Computed values

Crystal & Symmetry & System & experiment & Method & Remark & Result \\
\hline
RbPbMn2I8 & P-3 & - & - & r2SCAN+U+rVV10 & - & average atomic basin volume of rubidium from Bader analysis 35.0 Å^3; average atomic basin volume of lead from Bader analysis 25.4 Å^3; average atomic basin volume of manganese from Bader analysis 16.3 Å^3; average atomic basin volume of iodine from Bader analysis 50.8 Å^3 \\
Y4Mg3Zn & P4/mmm & - & - & r²SCAN & - & normalized volume derivative of the magnetic moment, (V/M)(dM/dV) 0.83; B 47.5 GPa \\
Ca3AlN & Pm-3m & - & - & r²SCAN & - & Re εr at 633 nm wavelength 1.1; Im(ε) at 633 nm 5.7 \\
SrAgZn2F8 & I-4 & - & - & HSE06 & - & magnitude of the largest Ag magnetic moment within atomic spheres 0.68 μ_B \\
full-Heusler NbFe2Al & Fm-3m & +1% biaxial strain in the (110) plane & - & r²SCAN & without LO-TO splitting & highest Γ-point phonon frequency 350 cm⁻¹ \\
WRe3C2 & P-6m2 & - & - & r²SCAN & - & density 18.12 g/cm3; E_hull (compound itself excluded from the hull) 14 meV atom⁻¹; energy of cohesion 7.72 eV/atom; Fermi-level density of states 0.23 per eV per atom \\
GdZnAlGe2 & P3m1 & - & - & r²SCAN & - & heat of formation -0.51 eV/atom \\
Zr2Ni21B6 & Fm-3m & - & - & r²SCAN & - & bare Drude plasma energy 3.00 eV; energy of the lowest plasmon mode 18.09 eV; plasmonic FOM (−Re ε/Im ε) at 633 nm 0.03; solar absorptance of an opaque sample 40 %; visible light transmission (VLT) through a 10 nm film 23 %; average interband ε₂ between 800 and 2500 nm 47 \\
Mn2SiO4 olivine & - & - & - & r2SCAN+U (on a learned potential's structures, which DFT didn't relax again where its forces were small, with any size correction from that potential's own relaxations) & - & 3D percolation barrier for interstitial H migration 0.935 eV \\
C13H10ClNO2 & P-1 & - & - & r2SCAN+rVV10 & - & average C Bader charge 0.19 e; average H Bader charge 0.17 e; average O Bader charge -1.25 e; average N Bader charge -1.34 e; average Cl Bader charge -0.26 e \\
Ti3Rh2Au3 & P-62m & - & - & r²SCAN & - & number of 3d electrons per titanium atom in filled states 2.8; occupied Ti 3d band center relative to the Fermi level -2.34 eV; number of 4d electrons per rhodium atom in filled states 8.3; occupied Rh 4d band center relative to the Fermi level -3.26 eV; number of 5d electrons per gold atom in filled states 9.6; occupied Au 5d band center relative to the Fermi level -5.05 eV \\
Sc6SnTe4S & C2/m & - & - & r²SCAN & - & density 5.322 g/cm3; ⟨dNN⟩ 2.733 Å; length of lattice vector a 7.053 Å; lattice constant b 12.40 Å; lattice parameter c 7.026 Å; angle between the a and c axes of the conventional cell 109.0 deg \\
Rb2TiW3O12 & C2 & - & - & r²SCAN & - & number of 2p electrons per oxygen atom in filled states 4.9; VBM-referenced center of mass of the occupied O 2p partial DOS -2.29 eV \\
HfTiMnIn & P4mm & - & - & r²SCAN & - & bare Drude plasma energy 3.67 eV; lowest of the three principal unscreened plasma energies 1.55 eV; energy of the lowest plasmon mode 14.59 eV; solar absorptance of an opaque sample 45 %; visible light transmission (VLT) through a 10 nm film 23 %; width of the hyperbolic frequency range 0.17 eV \\
Ba2ZnAsN & P21/m & electrons & - & r2SCAN with spin–orbit coupling & The undoped crystal's own electrons and holes change the coefficient by 10 μV/K or more up to 10¹⁹ per cm³ at 900 K, and the second set's often at heavier doping and lower temperature too. Those values hang on the gap, and on giving electrons and holes the same relaxation time. r2SCAN usually makes a gap too narrow. HSE06 gives these bands a gap of 1.31 eV & maximum S²σ/τ at 300 K 16 ×10¹⁰ W/(m K² s); maximum S²σ/τ at 600 K 36 ×10¹⁰ W/(m K² s); maximum S²σ/τ at 900 K 52 ×10¹⁰ W/(m K² s) \\
Na2AgNbS4 & I-42m & - & - & r²SCAN & - & energy separation ΔE to the next valence band 0.00 eV \\
ZnGeP2 & Pna21 & - & ZnGeP2 (I-42d): highest zone-centre phonon = 399 cm⁻¹ (optical phonon spectroscopy) & GGA-PBEsol & without LO-TO splitting & highest Γ-point phonon frequency 387 cm⁻¹ \\
WCo & Pmma & +1.5% biaxial strain in the (001) plane & - & GGA-PBEsol & - & average DOS within approximately ±0.2 eV of the Fermi level 0.891 states/eV per atom; average electron speed at the Fermi level 3.601 10⁵ m/s; energy difference ΔE with respect to the unstrained lattice 9.727 meV atom⁻¹; average in-plane stress (tensile positive) 8.062 GPa \\
CaF & P4/nmm & - & - & r2SCAN+rVV10 & - & Ca 3d partial density of states at the Fermi level per eV per Ca atom 0.34; F 2p partial density of states at the Fermi level per eV per F atom 0.008 \\
MgAl2GeN4 & I-42m & at 300 K & - & r²SCAN & - & median heat-carrier MFP 190 nm; κ-weighted median phonon speed 5.5 km/s; median phonon lifetime (heat-carrying modes) 35 ps \\
C22H28I4N4O2PtS2 & P-1 & - & - & r2SCAN+rVV10 & - & principal EFG component Vzz at the O site -15.4 ×10²¹ V/m²; asymmetry parameter of the electric field gradient at O 0.14; O quadrupolar coupling magnitude 9.51 MHz; maximum oxygen nuclear quadrupole resonance (NQR) frequency 2.84 MHz; principal EFG component Vzz at the S site 18.6 ×10²¹ V/m²; asymmetry parameter of the electric field gradient at S 0.35 \\
Ag2ZnI4 & I-4 & - & - & GFN1-xTB (tight binding) & without LO-TO splitting & highest Γ-point phonon frequency 160 cm⁻¹ \\
ZnAl2O4 spinel & - & - & - & r²SCAN & - & highest Γ-point phonon frequency including LO-TO splitting 832 cm⁻¹ \\
amorphous Al2O3-La2O3-SiO2 (26.6 mol% La2O3 and 16.5 mol% SiO2, balance Al2O3) & - & - & - & r2SCAN+rVV10 & a learned potential made the glass; this method failed its lab check; its conductivities tend to be low & kAF (T = 100 K) 0.412 W m⁻¹ K⁻¹; kAF (T = 150 K) 0.595 W m⁻¹ K⁻¹; kAF (T = 200 K) 0.729 W m⁻¹ K⁻¹; kAF (T = 250 K) 0.824 W m⁻¹ K⁻¹; kAF (T = 400 K) 0.982 W m⁻¹ K⁻¹; kAF (T = 500 K) 1.03 W m⁻¹ K⁻¹ \\